{"compound": "YPt2Zn2", "space_group": "P21/m", "method": "r²SCAN", "ρ × λ (worst axis) [×10⁻¹⁶ Ω m²]": 26.5}
{"compound": "KYS2", "space_group": "R-3m, no. 166", "system": "n-type carriers", "method": "r²SCAN with spin–orbit coupling", "Seebeck coefficient S at T = 900 K and doping concentration 1e+18 cm⁻³ [uV/K]": -687, "Seebeck coefficient S at T = 900 K and doping concentration 1e+19 cm⁻³ [uV/K]": -489, "Seebeck coefficient S at T = 900 K and doping concentration 1e+20 cm⁻³ [uV/K]": -294, "Seebeck coefficient S at T = 900 K and doping concentration 1e+21 cm⁻³ [uV/K]": -123}
{"compound": "PdSb3", "space_group": "Im-3, no. 204", "method": "r²SCAN+rVV10", "unscreened plasma frequency [eV]": 3.65, "rms Fermi velocity ⟨v_F²⟩^(1/2) [×10⁵ m/s]": 4.99, "bulk resistivity × electron mean free path [×10⁻¹⁶ Ω m²]": 19.9}
{"compound": "MnIr2Al3", "space_group": "P4/mmm, no. 123", "system": "-2.4% biaxial strain in the (110) plane", "method": "GGA-PBEsol", "lattice parameter a [Å]": 2.938, "c [Å]": 8.754, "theoretical density [g cm⁻³]": 11.44, "mean nearest-neighbour distance [Å]": 2.488, "shortest Al nearest-neighbour distance [Å]": 2.457, "distance from Al to its farthest first-shell neighbor [Å]": 3.000}
{"compound": "antifluorite Li2O", "system": "v_Li migration, ion charge: 1, path: the easiest", "method": "HSE06 on a learned potential's paths", "migration energy [eV]": 0.27}
{"compound": "MnB4", "space_group": "Immm, no. 71", "method": "Meep, on r²SCAN", "wire-grid polarisation extinction ratio for 365 nm light [dB]": 48.1, "wire grid polarizer transmission (365 nm) [%]": 60}
{"compound": "Heusler Au2MnIn", "method": "GGA-PBEsol", "formation energy from the elements [eV/atom]": 0.0}
{"compound": "Rb2Pt(IO3)6", "space_group": "R-3", "method": "r²SCAN", "in-plane (ab) hole effective mass [m_0]": 6.8, "c-axis hole effective mass [m_0]": 7.6}
{"compound": "GdCo3P2", "space_group": "Pmmn, no. 59", "method": "r²SCAN", "formation energy from the elements [eV/atom]": -0.9}
{"compound": "Sc2TiCo5B2", "space_group": "P4/mbm, no. 127", "method": "r²SCAN", "magnetisation μ_0M [T]": 0.024, "spin polarisation at the Fermi level [%]": -1}
{"compound": "MgCd2Zn3Se6", "space_group": "Cm", "method": "r²SCAN", "volume per atom [A^3/atom]": 25}
{"compound": "rhombohedral Bi2Se3", "space_group": "R-3m", "system": "C substituting for Se (3-fold site), 16.7% C", "method": "HSE06+D3(BJ)", "calculated largest energy gap near the Fermi level [eV]": 0.440, "calculated HOMO-LUMO energy gap ΔE_HL [eV]": 0.024, "experiment": "Bi2Se3 (layered, ambient-pressure phase, R-3m): band gap = 0.16 eV (optical)"}
{"compound": "amorphous C88H12 (density 3.036 g/cm³)", "method": "r²SCAN+rVV10", "remark": "a learned potential made the glass; the glass is under strong stress; this method failed its lab check; its conductivities tend to be low", "harmonic (Allen-Feldman) thermal conductivity at 600 K [W/(m·K)]": 3.74}
{"compound": "ordered TaW0.5Mo0.5C", "space_group": "Pm, no. 6", "method": "r²SCAN", "volume per atom [A^3/atom]": 13}
{"compound": "ordered CsSr0.5Ca0.5Sb", "space_group": "P-4m2, no. 115", "method": "r²SCAN with spin–orbit coupling", "valence-band spin splitting Δ_v [meV]": 0.00, "magnitude of the conduction-band spin splitting [meV]": 0.00}
{"compound": "Lu2WO6", "space_group": "P2/c, no. 13", "method": "r²SCAN", "self-trapped electron level depth [eV]": 1.52, "energy gain on self-trapping of an excess electron [eV]": 0.64}